[v2-sregTM] TaRu3(0001) surface (space group P6_3/mmc, no. 194), 6.5 Å thick: work function = 4.70 eV
[r2SCAN with HSE06 band edges] Sr2Ti3O8 (space group C2/m, no. 12), substitutional aluminum impurity at the titanium site, Wyckoff position 2a (0, 0, 0): transition level above valence band (+1/-1) = 1.17 eV, transition level below conduction band (+1/-1) = 3.32 eV
[PET-OMAD-S (machine-learned potential)] zinc-blende GaN (space group F-43m), +2.4% biaxial strain in the (110) plane: volume = 11.8 Å³/atom; vs experiment: unstrained GaN (P63mc): volume = 11.52 Å³/atom (diffraction)
[MEAM (force field)] Cr2Mn (space group C2/m, no. 12), -3% (010) biaxial strain: energy relative to the unstrained cell = 19.08 meV/atom, mean in-plane stress, positive in tension = -8.292 GPa
[r2SCAN meta-GGA] Sr2RhHfO6 (space group Fm-3m, no. 225) (remark: metallic, and in good metals electrons carry most of the heat): bulk over shear modulus = 1.91, longitudinal sound speed = 6.59 km/s, transverse sound speed = 3.66 km/s, mean sound speed = 4.07 km/s, Debye temperature = 517 K, minimum lattice thermal conductivity = 1.4 W/(m K)
[r2SCAN+rVV10] CuSbS (space group Pnma, no. 62): calculated band gap = 0.00 eV
[r2SCAN+U] V2O3F3 (space group P1, no. 1): bulk over shear modulus = 0.70, longitudinal sound speed = 5.17 km/s, transverse sound speed = 3.62 km/s, mean sound speed = 3.93 km/s, Debye temperature = 506 K, minimum lattice thermal conductivity = 1.3 W/(m K)
[r2SCAN meta-GGA] MnNi2P (space group Pnma, no. 62): mean Bader charge (Mn) = 0.91 e, mean Bader charge (Ni) = -0.10 e, mean Bader charge (P) = -0.71 e
[r2SCAN meta-GGA] SrAuGa2Ge (space group Imm2): states at the Fermi level per eV per atom of its element (Sr 4d) = 0.28, states at the Fermi level per eV per atom of its element (Au 5d) = 0.086, states at the Fermi level per eV per atom of its element (Ga 4s) = 0.056, states at the Fermi level per eV per atom of its element (Ga 4p) = 0.33, states at the Fermi level per eV per atom of its element (Ge 4s) = 0.070, states at the Fermi level per eV per atom of its element (Ge 4p) = 0.27
[r2SCAN meta-GGA] Ba2PdPt4In3 (space group P-4m2): states at the Fermi level = 0.46 per eV per atom
[r2SCAN meta-GGA] CsIO3 (space group R3m): calculated least direct gap = 3.53 eV; vs experiment: band gap = 4.2 eV (powder)
[HSE06 hybrid DFT] Ca3Al2O6 (space group R-3): calculated least direct gap = 4.99 eV, density = 2.97 g/cm³, energy above competing phases = 69 meV/atom; vs experiment: Ca3Al2O6 (cubic, Pa-3): density = 3 g/cm³ (theoretical)
[r2SCAN+rVV10] SrCa2SnN (space group P4/mmm, no. 123): net moment = 0.04 μB/atom
[r2SCAN meta-GGA] Pt5InSi (space group P4/mmm, no. 123): rms displacement along one axis at 298 K (Pt) = 0.073 Å, rms displacement along one axis at 298 K (In) = 0.077 Å, rms displacement along one axis at 298 K (Si) = 0.070 Å
[HSE06 hybrid DFT] CaNi(SeO4)2 (space group R-3, no. 148): calculated band gap = 5.00 eV
[RPA@r2SCAN] NbIrCo2 (space group Amm2, no. 38) (remark: doubtful: it includes the strain energy of another functional's geometry): energy of formation = -0.28 eV/atom